{"compound": "calcium zirconium oxide (CaZrO3)", "space_group": "R3c", "method": "r²SCAN", "E_f [eV atom⁻¹]": -3.6, "experiment": "CaZrO3 (Pnma): formation enthalpy -1776 kJ/mol (powder, 298.15 K, hydrofluoric acid solution calorimetry)"}
{"compound": "KCr2P2", "space_group": "I4/mmm", "method": "r2SCAN+rVV10", "E_f [eV atom⁻¹]": -0.5}
{"compound": "AsPO4", "space_group": "Cm", "method": "r²SCAN", "E_f [eV atom⁻¹]": -1.9}
{"compound": "AlGeTe3", "space_group": "P-3m1", "method": "r2SCAN+D4", "E_f [eV atom⁻¹]": -0.2}
{"compound": "GdTe2O5Cl", "space_group": "P4/mmm", "method": "r2SCAN+rVV10", "E_f [eV atom⁻¹]": -1.9}
{"compound": "vanadium palladium phosphide (V4PdP5)", "space_group": "P63/mmc", "method": "r²SCAN", "E_f [eV atom⁻¹]": -0.8}
{"compound": "sodium indium iodide (NaInI4)", "space_group": "P21/c", "method": "r2SCAN+rVV10", "E_f [eV atom⁻¹]": -0.9}
{"compound": "NaLaAsH", "space_group": "P-6m2", "method": "GGA-PBE", "E_f [eV atom⁻¹]": -0.7}